Calculated properties

When Cu2PdO4 (space group P-1) is calculated with r2SCAN shifted to the HSE06 gap, the theoretical offset of the absorption onset above the band gap is 0.38 eV, the photon energy at which the direct absorption coefficient reaches 10 μm⁻¹ is 1.75 eV, the direct absorption coefficient at 589 nm is 30 per μm and the ideal PCE at 0.5 μm absorber thickness (direct transitions only) is 21.5 %.
When KSO<sub>3</sub>Cl (space group P-3m1, trigonal) is calculated with HSE, the theoretical energy gap is 6.0 eV.
We ran r²SCAN on Cu<sub>7</sub>ZnSi<sub>2</sub> (space group I4/mmm, tetragonal) and found that its ΔE<sub>f</sub> is 0.0 eV atom⁻¹.
We ran HSE06 + spin-orbit coupling on Ag<sub>5</sub>PTe<sub>2</sub>S<sub>4</sub> (space group Amm2, orthorhombic) and found that its undoped electrical conductivity over relaxation time along the a axis at room temperature is 0.016 ×10¹⁸ per Ω m s, its undoped electrical conductivity over relaxation time along the a axis at 600 K is 0.16 ×10¹⁸ per Ω m s, its undoped electrical conductivity over relaxation time along the a axis at 900 K is 0.48 ×10¹⁸ per Ω m s, its relaxation-time-normalized electrical conductivity of the undoped crystal parallel to the b axis at room temperature is 0.11 ×10¹⁸ per Ω m s, its relaxation-time-normalized electrical conductivity of the undoped crystal parallel to the b axis at 600 K is 1.1 ×10¹⁸ per Ω m s and its relaxation-time-normalized electrical conductivity of the undoped crystal parallel to the b axis at 900 K is 2.5 ×10¹⁸ per Ω m s.
We ran r²SCAN on Co8Pd (space group I4/mmm) and found that its palladium site moment is 0.31 Bohr magnetons.
We ran DFT-LDA on ThMn12-type TiBe<sub>12</sub> and found that its isotropic modulus of rigidity is 146 GPa, its isotropic Young's modulus is 322 GPa, its ν (polycrystalline) is 0.107, its C11 is 383 GPa, its C12 is 0.2 GPa and its C13 is 36.8 GPa. Experiment gives it a shear modulus of 127 GPa (ceramic, ultrasonic velocity), a Young's modulus of 294.9 GPa (polycrystal, nanoindentation) and a Poisson's ratio of 0.099 (D2b).
When Li<sub>2</sub>PbMgCl<sub>6</sub> (space group R3, rhombohedral) is calculated with r²SCAN, the avg. Bader vol. (Li) is 3.8 Å³, the avg. Bader vol. (Pb) is 24.1 Å³, the avg. Bader vol. (Mg) is 5.7 Å³ and the avg. Bader vol. (Cl) is 31.5 Å³.
We ran r²SCAN on InP4N7 (space group Pmn21) and found that its frequency of the highest polar LO mode is 1358 cm⁻¹.
We ran r2SCAN+D4 on Sb<sub>2</sub>Te (space group P-3m1, trigonal) and found that its V/N is 32 Å^3/atom.
When La6RuIr2Pd (space group R3) is calculated with r²SCAN, the average interband ε₂ between 800 and 2500 nm is 30.
We ran HSE on substitutional Te on the Al site in melt-quenched amorphous Al<sub>2</sub>MgO<sub>4</sub> (avg. over sites) (remark: this method failed its lab check; a learned potential made the glass) and found that its triple donor level (2+/3+) above E<sub>v</sub> is 1.43 eV, its triple donor level (2+/3+) below E<sub>c</sub> is 3.75 eV, its double donor level (+/2+) above E<sub>v</sub> is 0.84 eV, its double donor level (+/2+) below E<sub>c</sub> is 4.33 eV, its donor level (0/+) above E<sub>v</sub> is 3.89 eV and its donor level (0/+) below E<sub>c</sub> is 1.29 eV.
When valence-band holes in CdSe (space group P6<sub>3</sub>mc, hexagonal) is calculated with HSE06 + spin-orbit coupling, the 300 K Seebeck coefficient when doped to 1e+18 carriers per cubic centimeter is 511 μV/K, the 300 K Seebeck coefficient when doped to 1e+19 carriers per cubic centimeter is 314 μV/K, the 300 K Seebeck coefficient when doped to 1e+20 carriers per cubic centimeter is 134 μV/K and the 300 K Seebeck coefficient when doped to 1e+21 carriers per cubic centimeter is 32 μV/K.